First-principles data

At the r2SCAN+rVV10 level, C₈H₂₁O₄PS (P1̄) shows a 2p orbital population per O atom (occupied states) of 4.9, an occupied O 2p band centre relative to the VBM of -2.70 eV, a 3p orbital population per S atom (occupied states) of 1.3 and an occupied S 3p band centre relative to the VBM of -5.92 eV.
At the DFT (r2SCAN) level, BaIrGa (P63/mmc) shows an absorption cross section per unit volume of a small sphere in water from 400 to 700 nm of 17 μm²/μm³ and an absorption cross section per unit volume of a small sphere in water from 700 to 1350 nm of 7.0 μm²/μm³.
At the hybrid DFT (HSE06) level, a complex of lutetium on the hafnium site and nitrogen on the oxygen site in monoclinic HfO₂ (remark: the host may rearrange around Lu_Hf–N_O(+3); the host may rearrange around Lu_Hf–N_O(+2)) shows an E(3+/2+) - E_VBM of 1.44 eV and an E_CBM - E(3+/2+) of 4.24 eV.
According to optB86b-vdW, AsP (R3m) has a V/N of 19 A^3/atom.
At the r2SCAN+U level, the copper nickel fluoride Cu₂NiF₆ (C2/m) shows a Vzz at the Cu nucleus of -24.8 ×10²¹ V/m², a η of the EFG at Cu of 0.05, an abs(CQ) for Cu of 132 MHz, a highest zero-field quadrupole resonance frequency of the Cu nuclei of 66.0 MHz, a Vzz at the Ni nucleus of 4.46 ×10²¹ V/m² and a η of the EFG at Ni of 0.01.
At the r2SCAN0 level, hexagonal HoMnO₃ (P6₃cm) shows a G (polycrystalline average) of 86.9 GPa, a polycrystalline Young's modulus E of 225 GPa, an isotropic transverse contraction ratio of 0.298, an elastic stiffness coefficient c11 of 256 GPa, an elastic stiffness coefficient c12 of 126 GPa and an elastic stiffness coefficient c13 of 142 GPa.
At the r2SCAN+rVV10 level, Cs2VSeS2 (C2/m) shows an average QTAIM atomic volume of Cs of 38.9 Å3, an average QTAIM atomic volume of V of 10.7 Å3, an average QTAIM atomic volume of Se of 43.7 Å3 and an average QTAIM atomic volume of S of 35.2 Å3.
According to r2SCAN+rVV10, BaAgPoF (P4/nmm) has a splitting of the top two valence bands of 0.00 eV.
At the DFT (r2SCAN) level, the zirconium palladium nitride Zr₂PdN (Cmcm) shows a 4d orbital population per Zr atom (occupied states) of 2.7, a DOS-weighted average of E − EF over occupied Zr 4d states of -2.72 eV, a 4d orbital population per Pd atom (occupied states) of 9.2, a DOS-weighted average of E − EF over occupied Pd 4d states of -3.32 eV, a 2p orbital population per N atom (occupied states) of 4.1 and a DOS-weighted average of E − EF over occupied N 2p states of -5.04 eV.
According to HSE06 with spin–orbit coupling, free holes in zinc selenide ZnSe (R3m) has a Seebeck coefficient (1e+18 cm⁻³ doping, 600 K) of 595 μV/K, a Seebeck coefficient (1e+19 cm⁻³ doping, 600 K) of 398 μV/K, a Seebeck coefficient (1e+20 cm⁻³ doping, 600 K) of 209 μV/K and a Seebeck coefficient (1e+21 cm⁻³ doping, 600 K) of 70 μV/K.
At the DFT (r2SCAN) level, the barium lanthanum germanide BaLaGe₂ (Cmcm) shows a Vzz at the Ba nucleus of -6.78 ×10²¹ V/m², a η of the EFG at Ba of 0.52, an abs(CQ) for Ba of 38.7 MHz, a highest zero-field quadrupole resonance frequency of the Ba nuclei of 20.2 MHz, a Vzz at the La nucleus of 9.27 ×10²¹ V/m² and a η of the EFG at La of 0.27.
According to DFT (r2SCAN), intermetallic DyCuIn (P6̄2m) has a spectral position of the reflectivity minimum of 410 nm and a R_min at the reflectivity dip of 44 %.
At the r2SCAN with HSE06 band edges level, interstitial O in AgI3O8 (Pnc2) shows a number of unpaired spins in charge state +1 of 1, a number of unpaired spins in charge state 0 of 0.00, a number of unpaired spins in charge state -1 of 1 and a number of unpaired spins in charge state -2 of 0.00.
According to DFT (r2SCAN), the manganese nickel arsenide Mn₂Ni₃As (R3̄m) has an elastic shear modulus of 83.0 GPa, a Young's modulus of elasticity of 212 GPa, a Poisson ratio (ν) of 0.28, a crystal density of 7.90 g cm⁻³, a bulk modulus of 156 GPa and an A^U of 0.18.
According to DFT (r2SCAN), the lutetium platinum boride LuPt₂B (P6₂22) has a density of states at the Fermi energy including spin-orbit interaction of 0.15 per eV per atom and an atomisation energy per atom including spin-orbit effects of 6.22 eV/atom.
At the r2SCAN+rVV10 shifted to the HSE06 gap level, SnSiSe3 (P21/c) shows a real part of the refractive index at 589 nm with the electric field 36° off the a axis of 2.97, a n (λ = 589 nm, E at 20° to c) of 3.20 and a refractive index along the b axis at 589 nm of 3.42.
As measured, NpCl3 (P63/m) has a density of 5.58 g/cm³ (given as specific gravity). At the r2SCAN+U level, the neptunium chloride NpCl₃ (P6₃/m) shows an energy above the hull (EAH) of 0.0 meV per atom and a crystal density of 5.47 g cm⁻³.
At the DFT (r2SCAN) level, CaMgSi₂O₆ (C2/c) shows an average QTAIM atomic volume of Ca of 11.5 Å3, an average QTAIM atomic volume of Mg of 5.5 Å3, an average QTAIM atomic volume of Si of 2.8 Å3 and an average QTAIM atomic volume of O of 17.0 Å3.
At the HSE06+D3(BJ) level, C₁₈H₁₀O₂ (P2₁/c) shows a lowest optical-branch frequency at the BZ center (negative for an imaginary mode) of 25.92 cm⁻¹.
According to r2SCAN+rVV10, F-43m BP(100) on P4/nmm NdOCl(001) has a shortest interfacial contact distance of 3.15 Å.
According to DFT (r2SCAN), the scandium tin nitride Sc₃SnN (Cmmm) has an elastic shear modulus of 71.1 GPa, a Young's modulus of elasticity of 174 GPa, a Poisson ratio (ν) of 0.22, a crystal density of 4.94 g cm⁻³, a bulk modulus of 105 GPa and an A^U of 0.25.
Experimentally, SrHfO3 (Pnma) has a band gap of 6.1 eV (film, spectroscopic ellipsometry). Experimentally, SrHfO3 (cubic perovskite, Pm-3m) has a band gap of 6.1 eV. At the GW (G0W0@r2SCAN) level, tetragonal SrHfO3 (I4/mcm) shows a calculated minimum direct band gap of 6.47 eV, a quasiparticle weight at the valence band maximum of 0.77, a quasiparticle renormalization factor Z at the CBM of 0.83, a calculated band gap in the presence of spin-orbit coupling of 6.30 eV and a calculated minimum vertical band gap in the presence of SOC of 6.33 eV.
According to HSE06 with spin–orbit coupling, the interface of Ge with MgS (substrate: Ge(110)) (remark: this method failed a lab check: barrier for electrons) has a conduction band offset (MgS relative to Ge) of 0.501 eV.
At the MACE-MPA-0 (machine-learned potential) level, zinc on the aluminum site (6-fold site) in intermetallic Ti₆Al₇ (R3̄m) (1 out of 28) shows a substitution energy of 0.1 eV.
According to DFT (r2SCAN), Ga₇BN₈ (Cm) has a mass-specific heat capacity at 300 K of 0.444 J/(g K).
According to DFT (r2SCAN), intermetallic ScVRu₂ (111) (Fm3̄m) has a surface formation energy of 2.7 J/m².
At the DFT (r2SCAN) level, the calcium lanthanum silver fluoride CaLaAgF₆ (P3) shows a vibrational Helmholtz energy A_vib at 50 K of 40 meV per atom, a vibrational Helmholtz energy A_vib at 100 K of 37 meV per atom, a vibrational Helmholtz energy A_vib at 200 K of 22 meV per atom, a vibrational Helmholtz energy A_vib at 298 K of -3 meV per atom, a vibrational Helmholtz energy A_vib at 600 K of -122 meV per atom and a vibrational Helmholtz energy A_vib at 1000 K of -338 meV per atom.
According to DFT (r2SCAN), intermetallic LaMgAg₂ (Fm3̄m) has a closest La–Ag contact distance of 3.13 Å and a closest Mg–Ag contact distance of 3.13 Å.
At the DFT (r2SCAN) level, intermetallic FeIn₃ (P4₂/mnm) shows a V/N of 21 A^3/atom.
At the r2SCAN+U level, the barium iron oxide Ba₃FeO₅ (Pnma) shows a magnetization M of 0.0 μB per atom.
At the diffusion Monte Carlo on cohesion (with LDA's fixed nodes, against r2SCAN) level, MgB₂C₂ (Pnnm) shows a diffusion Monte Carlo correction to the cohesive energy of -0.14 eV/atom.
At the r2SCAN+rVV10 with HSE06 band edges level, As vacancy in BaSr2As2 (P-3m1) (in the growth that favours it most) (remark: further charges may be stable) shows an energy of defect formation with the Fermi level at the gap centre of 1.07 eV.